First-principles data

Calculations on Ba$_2$PdAg$_2$ [C2/m] with r2SCAN yield a width of the photon-energy range with hyperbolic dispersion of 0.00 eV and an average interband dielectric loss factor ε″ over the 800–2500 nm band of 20. With LDA, we obtain for GaAl5P4N2 [Cm] (remark: doubtful: it includes the strain energy of another functional's geometry) a ΔH$_f$ of -0.68 eV per atom. With r2SCAN+rVV10, we obtain for CsTlHgBr6 [P312] a basal-plane hole effective mass of 4.9 m_0 and a c-axis hole effective mass of 31 m_0. Calculations on Cs$_2$Li$_3$GaO$_4$ [Ibam] with r2SCAN yield a magnitude of e²qQ/h at the Ga site of 30.1 MHz, a highest ν$_{NQR}$(Ga) of 15.0 MHz, an electric field gradient V$_{zz}$ at O of 5.89 ×10²¹ V/m², a η$_Q$(O) of 0.18, a magnitude of e²qQ/h at the O site of 3.65 MHz and a highest ν$_{NQR}$(O) of 1.09 MHz. With B3LYP, we obtain for δ-CsPbI$_3$ an atomic volume of 51.6 Å^3/atom. Experiment gives it a volume of 44.39 Å³/atom (293 K, diffraction). With r2SCAN, we obtain for W$_5$Cr [P4/mmm] (with the lattice vectors of V$_5$Cr) a wavenumber of the lowest-lying optical phonon at the Brillouin zone centre (negative if imaginary) of 110.7 1/cm. Calculations on Cl on S's site next to Re on Mo's site in 2H-MoS2 [P63/mmc] with HSE06 yield a total magnetic moment in charge state +2 of 0 μB, a total magnetic moment in charge state +1 of 1 μB and a total magnetic moment in charge state 0 of 0 μB. Calculations on tetragonal AgBa2CuF2Te2 [P-4m2] (at a pressure of 3 GPa) with r2SCAN yield a lattice parameter a of 4.454 Å, a lattice parameter c of 9.191 Å, a theoretical density of 6.734 g/cm3, a mean distance to the closest neighbouring atom of 2.697 Å, a min. Cu–1NN distance of 2.761 Å and a longest center-to-vertex distance in the Cu coordination polyhedron of 2.761 Å. Calculations on C$_6$H$_{12}$CoN$_8$O$_8$ [P-1] with r2SCAN+rVV10 yield a stiffness coefficient c$_{11}$ of 22.1 GPa, a stiffness coefficient c$_{12}$ of 17.7 GPa, a stiffness coefficient c$_{13}$ of 16.2 GPa, a stiffness coefficient c$_{22}$ of 71.4 GPa, a stiffness coefficient c$_{23}$ of 21.7 GPa and a stiffness coefficient c$_{33}$ of 41.4 GPa. With r2SCAN, we obtain for Y2Al3Si4 [Cmce] a real part of the relative permittivity at 633 nm of 0.30 and an imaginary permittivity ε″ at 633 nm of 38. Calculations on ZrSiTe$_4$ [Cmc2$_1$] with r2SCAN+rVV10 yield a vibrational Helmholtz energy A$_{vib}$ at 50 K of 26 meV atom⁻¹, a vibrational Helmholtz energy A$_{vib}$ at 100 K of 20 meV atom⁻¹, a vibrational Helmholtz energy A$_{vib}$ at 200 K of -4 meV atom⁻¹, a vibrational Helmholtz energy A$_{vib}$ at 298 K of -39 meV atom⁻¹, a vibrational Helmholtz energy A$_{vib}$ at 600 K of -189 meV atom⁻¹ and a vibrational Helmholtz energy A$_{vib}$ at 1000 K of -449 meV atom⁻¹. With r2SCAN, we obtain for Y$_2$V$_4$Al$_3$N$_3$ [C2/c] an electric field gradient V$_{zz}$ at Y of 2.08 ×10²¹ V/m² and a η$_Q$(Y) of 0.58. With r2SCAN+rVV10, we obtain for C$_4$H$_9$B$_5$La$_2$O$_{15}$ [Cc] a ΔH$_f$ of -1.92 eV per atom. With r2SCAN+U, we obtain for γ-Ti$_3$O$_5$ (remark: the magnetic order is undecided) a largest atomic magnetic moment of 0.61 μB, a saturation magnetization of 0.27 T and an E(lowest non-FM order) − E(FM) of 1 meV per magnetic atom. With r2SCAN with HSE06 band edges, we obtain for $\mathrm{Si_{B}}$ in α-B (Wyck. 18h, x/a = 0.14, y/b = 0.86, z/c = 0.14, allowed chemical potentials that minimize the defect's E$_f$) a formation energy at the VBM for charge state +1 of 1.48 eV, a formation energy at the VBM for charge state 0 of 2.59 eV and a formation energy at the VBM for charge state -1 of 4.28 eV. With r2SCAN, we obtain for BaNpNbO$_6$ [P-31c] a ΔH$_f$ of -3.18 eV per atom. With r2SCAN+U, we obtain for Mg$_2$CrTaO$_6$ [P2$_1$/m] a nearest-neighbour bond length d(Ta–O) of 1.96 Å, a nearest-neighbour bond length d(Cr–O) of 1.99 Å and a nearest-neighbour bond length d(Mg–O) of 2.00 Å. With r2SCAN, we obtain for the (102) face of FeB-type HfB a surface energy of 2.54 J m-2. With PBEsol, we obtain for GdYP$_2$ [R-3m] a lattice parameter a of 3.980 Å, a lattice parameter c of 19.50 Å, a theoretical density of 5.739 g/cm3, a mean distance to the closest neighbouring atom of 2.812 Å, a min. P–1NN distance of 2.809 Å and a longest center-to-vertex distance in the P coordination polyhedron of 2.819 Å. Calculations on Mn3Ni2 [P4/mmm] with PBEsol (remark: doubtful) yield a ΔH$_f$ of 0.06 eV per atom. With HSE06, we obtain for TiPtZnIn [F-43m] (on the lattice of TiNiZnIn) a computed electronic band gap of 0.00 eV. With r2SCAN, we obtain for LaFe$_4$Ga$_8$ [I4/mmm] a magnetic moment per atom of 0.00 μB per atom. With r2SCAN+rVV10, we obtain for Fr$_2$HgI$_2$Cl$_2$ [P2$_1$/m] an electric field gradient V$_{zz}$ at Cl of 9.66 ×10²¹ V/m², a η$_Q$(Cl) of 0.05, a magnitude of e²qQ/h at the Cl site of 19.1 MHz and a highest ν$_{NQR}$(Cl) of 9.54 MHz. Calculations on Ba$_2$La$_4$As$_3$O$_2$ [I4/mmm] with r2SCAN+rVV10 yield an average interband dielectric loss factor ε″ over the 800–2500 nm band of 11.